Simulation summary

the learned potential PET-MAD, at its own relaxed structure and not DFT's gives Zn3Au2F12 in P-1 a volume in a learned potential, at its own relaxed structure of 13.18 Å³ per atom, a formation energy in a learned potential, at its own relaxed structures of -1.865 eV per atom and an energy above rivals in a learned potential, at its own relaxed structures of 79 meV per atom.

the learned potential PET-MAD, at its own relaxed structure and not DFT's predicts that SnSe2 in P1 has a volume in a learned potential, at its own relaxed structure of 30.46 Å³ per atom, a formation energy in a learned potential, at its own relaxed structures of -0.296 eV per atom and an energy above rivals in a learned potential, at its own relaxed structures of 120 meV per atom. In experiments on SnSe2 (P-3m1), the volume is 25.64 Å³/atom (diffraction) and the formation enthalpy is -124.7 kJ/mol (298 K).

the learned potential PET-MAD, at its own relaxed structure and not DFT's gives Ta2Pt3Te2 in P21/m a volume in a learned potential, at its own relaxed structure of 20.97 Å³ per atom, a formation energy in a learned potential, at its own relaxed structures of -0.502 eV per atom and an energy above rivals in a learned potential, at its own relaxed structures of 139 meV per atom.